DFT results

Formula, Symmetry, experiment, Theory, Remark, Bulk modulus [GPa]
H2S5, C2/c, -, r2SCAN+D4, -, 8
Rh2Se3, #60, -, DFT (r2SCAN), -, 134
Ti2ZrMg3N6, #12, -, DFT (r2SCAN), -, 205
Ag2InSe3, Cc, -, r2SCAN+rVV10, -, 56
InCoSc2, #123, -, DFT (r2SCAN), -, 85
ZrTe5, #63, -, r2SCAN+D4, -, 23
RhRuSrSi2, #119, -, DFT (r2SCAN), -, 89
ZnScAlO4, Imma, -, DFT (r2SCAN), -, 181
SrBi2IrO6, P21/c, -, DFT (r2SCAN), -, 78
long-period superstructure epsilon-SnCu3, -, SnCu3 (Pmmn): bulk modulus 113.8 GPa (ultrasonic pulse-echo), DFT (r2SCAN), -, 124
GaCu2Hf2SiAs2, #115, -, PET-OMat-S (machine-learned potential), -, 119
CrCaP2O7, #2, -, r2SCAN+U, -, 77
CoY4Se2S, #10, -, DFT (r2SCAN), -, 74
Ta2BaRb2O7, #139, -, DFT (r2SCAN), -, 97
Ru7U4B6, #229, -, DFT (r2SCAN), -, 221
TiRhCrO6, #102, -, r2SCAN+U, -, 237
(C2H6)(CH4)(HCl)2(PCl2F), #2, -, r2SCAN+rVV10, -, 6
Y3Sc2In2N7, I4/mmm, -, SevenNet-l3i5 (machine-learned potential), doubtful: the cell is unstable against strain in DFT, 160
MgSnP2O8, #12, -, DFT (r2SCAN), -, 89
In2CuAsSe2, #119, -, r2SCAN+rVV10, -, 63
Ga6Sr5O14, #14, -, DFT (r2SCAN), -, 97
RuWP2, P63/mmc, -, DFT-PBEsol, -, 248
Ca2Sb2O7, #12, "Ca2Sb2O7 (Imma): bulk modulus 154.6 GPa (295 K, high-pressure X-ray diffraction to 9.23 GPa)", DFT-PBEsol, -, 85
Mn3MgY4O12, #2, -, r2SCAN+U, -, 178
BiZnAg2, #123, -, DFT (r2SCAN), -, 75
Al2Y6C, #225, -, PET-OMAD-S (machine-learned potential), -, 57
MgZnCdSe2Te, Cm, -, DFT-PBEsol, -, 48
Ag3Ca3SiP2, #189, -, DFT (r2SCAN), -, 72
Sr2SI2, R-3m, -, vdW-DF3-opt2, -, 20
Ba4CeMn3O12, R-3m, -, r2SCAN+U, -, 124
AgHf2N, #63, -, DFT (r2SCAN), -, 160
PbLa2Te4, I-42d, -, r2SCAN+rVV10, -, 50